| crystal | space group | case | method | volume [Å³/atom] | experimental value |
|---|---|---|---|---|---|
| AlAu₂Pd₂ | I4/mmm, no. 139 | - | r2SCAN meta-GGA | 15.6 | - |
| Zn₆Nb₇ | R3̄m, no. 166 | - | r2SCAN meta-GGA | 15.9 | - |
| orthorhombic SnCd₂O₄ | - | - | r2SCAN meta-GGA | 12.7 | volume 12.51 Å³/atom (diffraction) |
| ordered Hg₀.₁₂₅Zn₀.₈₇₅S₀.₇₅Te₀.₂₅ | P3m1, no. 156 | +2% (0001) biaxial strain | PET-OMat-S+D3(BJ) (machine-learned potential) | 22.9 | - |
| HgSiTe | P3m1, no. 156 | - | r2SCAN+rVV10 | 25.0 | - |
| orthorhombic CoTe2 | Pnnm | - | r2SCAN meta-GGA | 22.4 | volume 21.60 Å³/atom (diffraction) |
| PtZn₃Eu₄Ba₄O₁₅ | P6₃mc, no. 186 | - | r2SCAN meta-GGA | 14.7 | volume 14.76 Å³/atom (diffraction) |
| LiRhCa₂N | P4/mmm, no. 123 | - | DFT (PBEsol) | 18.9 | - |
| ZnMg₅O₆ | P3̄m1, no. 164 | +1.5% (0001) biaxial strain | r2SCAN meta-GGA | 9.5 | - |
| SiGe7 | P-4m2 | at 1.5 GPa | PET-OMat-S (machine-learned potential) | 22.9 | - |
| KYZnTe3 | Cmcm | - | r2SCAN+rVV10 | 32.4 | - |
| Zn₄Pt₃PdCa₂ | P4̄m2, no. 115 | - | r2SCAN meta-GGA | 18.4 | - |
| ordered Cs₀.₅Rb₀.₅RuS₂ | Cm, no. 8 | - | r2SCAN+rVV10 | 26.4 | - |
| ordered Ba₀.₅Sr₀.₅TiO₃ | Fm3̄m, no. 225 | - | r2SCAN meta-GGA | 12.3 | - |
| InSr₃O | Pm3̄m, no. 221 | -2% (001) biaxial strain | rev-vdW-DF2 | 27.6 | - |
| YCeH₄ | P4/mmm, no. 123 | - | r2SCAN meta-GGA | 13.0 | - |